Computed values

Within r2SCAN, WC-type zirconium monosulfide (P-6m2) is found to have a calculated band gap of 0.0 eV. In experiments on ZrS (NaCl type, Fm-3m), the band gap is 0 eV (a metal, no gap). Within HSE06, FeSi2Y2 (Immm) is found to have a calculated band gap of 0.0 eV. Fe6O12PoSr4Te (I4mm) was studied in HSE06, where its calculated band gap equals 2.2 eV. Within HSE06, Na3Np2PaSe6 (C2/m) is found to have a calculated band gap of 0.0 eV. AgTe (Pnma) was studied in rev-vdW-DF2, where its calculated band gap equals 0.3 eV. In experiments on it, the band gap is 0.73 eV (orthorhombic). Within HSE06, Na4OCl2 (I4/mmm) is found to have a calculated band gap of 3.6 eV. Within HSE06, N5PmSm4 (I4) (remark: 4f levels left out) is found to have a calculated band gap of 0.7 eV. Within HISS, AsB3N2 (P3m1) (at 2 GPa) is found to have a calculated band gap of 0.0 eV. BiLiO4Si (Pna21) was studied in DD-r²SCANH with spin-orbit coupling, where its calculated band gap equals 5.1 eV. CaPt6Ti (P4/mmm) was studied in LDA, where its calculated band gap equals 0.0 eV. Within HISS, PbHfO3 (C2/m) is found to have a calculated band gap of 3.6 eV. In the lab, PbHfO3 (perovskite, Pbam) shows a band gap of 3.4 eV (optical measurement). Ga2ScSrZn2 (P-3m1) was studied in HSE06, where its calculated band gap equals 0.0 eV. langasite-type calcium gallogermanate was studied in HSE06, where its calculated band gap equals 4.7 eV. O2Pb3Sn2Sr3 (R-3m) (1 + 1 superlattice) was studied in mTASK, where its calculated band gap equals 0.0 eV. Within SCAN0, FrMnSb (P4/nmm) is found to have a calculated band gap of 2.0 eV. Within HSEsol, Ba2MnO6Te (Fm-3m) (remark: not the ground state) is found to have a calculated band gap of 2.2 eV. Within r²SCAN+rVV10, Cs4CuNaO2Se (P4/mmm) is found to have a calculated band gap of 1.1 eV. CaMoO4 (calcium molybdenum oxide) (I41/amd) was studied in HSE06, where its calculated band gap equals 5.3 eV. Experiment gives CaMoO4 (I41/a) a band gap of 3.87 eV (powder, optical band gap). Within revPBE0+SOC, C8O4S2 (Pca21) is found to have a calculated band gap of 3.1 eV. Within HSE06, wurtzite GaAs (P63mc) is found to have a calculated band gap of 1.4 eV. Measurements on GaAs (zincblende, F-43m) find a band gap of 1.42 eV (300 K, spectroscopic ellipsometry). Within GW (G0W0@r²SCAN), SSe4TeZn6 (C222) is found to have a calculated band gap of 2.5 eV. Within r2SCAN, BaAuInO4 (C2/m) is found to have a calculated band gap of 2.3 eV. CeO8Th3 (R-3m) was studied in HSE06, where its calculated band gap equals 3.6 eV. Within HSE06, InNi2Sn3 (P-4m2) is found to have a calculated band gap of 0.0 eV.